Calculated properties

Q: What does MS1 give for a neutral missing O atom (site 2 of 4) in CuInW2O8 (space group No. 3) (24-atom cell, from the pure elements) (remark: doubtful: it includes the strain energy of another functional's geometry)?
A: The E_f is 4.7 eV.

Task: estimate the PBEsol result for K2HfH6 (space group P-62m).
Answer: average volume per atom 12 Å³/atom

Task: estimate the PBEsol result for Sn2GeSiO8 (space group No. 44).
Answer: directionally averaged hole effective mass (harmonic mean) 1.366 m0, arithmetic mean of the Voigt and Reuss shear moduli 97.64 GPa, polycrystalline Young's modulus (Hill) 253.3 GPa, ν (Hill average) 0.297 and longitudinal sound velocity vl (polycrystalline) 7.390 km/s

Q: What does r2SCAN give for CaHgO2 (space group R-3m)?
A: The dω_max/dP is 7.4 cm-1/GPa, the mode Grüneisen parameter γ of the highest optical phonon is 0.76, the lowest mode Grüneisen parameter γi, excluding modes below 50 cm-1 is 0.1 and the bulk modulus is 69 GPa.

Task: estimate the r²SCAN+U result for CoSb2O4 (space group No. 84) (at 300 K).
Answer: grain-interior phonon thermal conductivity parallel to a at 100 nm grain size 1.9 W/mK, lattice thermal conductivity along the b axis within a single 100 nm grain 1.9 W/mK and c-axis lattice thermal conductivity of a single 100 nm grain 2.6 W/mK

Task: estimate the r²SCAN + spin-orbit coupling result for SrSn3Br8 (space group No. 166).
Answer: magnitude of the valence-band spin splitting 0.00 meV, valence-band linear Rashba/Dresselhaus spin-splitting coefficient 0.00 eV Å, conduction-band spin splitting 0.00 meV and coefficient α of the linear-in-k spin splitting in the conduction band 0.00 eV Å

Task: estimate the r²SCAN with HSE06 band edges result for a missing Ca atom in dolomite CaMg(CO3)2 (in the growth that favours it most).
Answer: defect formation energy of the +2 charge state for EF at the valence band edge 3.22 eV, defect formation energy of the -1 charge state for EF at the valence band edge 4.82 eV and defect formation energy of the -2 charge state for EF at the valence band edge 7.59 eV

Q: What does r²SCAN + spin-orbit coupling give for negative charge carriers (e⁻) in Y3NbO7 (space group No. 20)?
A: The maximum PF/τ at 300 K is 9.5 ×10¹⁰ W/(m K² s), the maximum PF/τ at 600 K is 21 ×10¹⁰ W/(m K² s) and the maximum PF/τ at 900 K is 28 ×10¹⁰ W/(m K² s).

Q: What does r2SCAN give for RuIr2 (space group No. 71)?
A: The worst-axis ρ0λ is 4.83 ×10⁻¹⁶ Ω m².

Q: What does PBEsol give for La2Ni(110) (space group No. 12) (14.0 Å film) (remark: doubtful: the cells may differ in a second way, such as a distortion that only some of them made, so their differences needn't come from the stated change)?
A: The average nearest-neighbor distance is 2.647 Å, the slab thickness between the outermost nuclei is 12.57 Å and the shortest interatomic distance is 2.513 Å.

Q: What does r²SCAN+rVV10 give for BaMn2Sb2 (space group No. 139)?
A: The Pugh ratio (K/G) is 1.89, the longitudinal speed of sound is 3.50 km/s, the transverse sound velocity is 1.95 km/s, the Debye velocity is 2.17 km/s, the Debye characteristic temperature is 214 K and the theoretical minimum κL is 0.45 W/mK.
Experiment gives it a Debye temperature of 202 K (tetragonal ThCr2Si2-type, calorimetric, heat capacity).

Q: What does r2SCAN give for V3Pd7 (space group No. 12)?
A: The number of 3d electrons per vanadium atom in filled states is 3.7, the DOS-weighted average of E − EF over occupied V 3d states is -1.84 eV, the number of 4d electrons per palladium atom in filled states is 9.3 and the DOS-weighted average of E − EF over occupied Pd 4d states is -3.31 eV.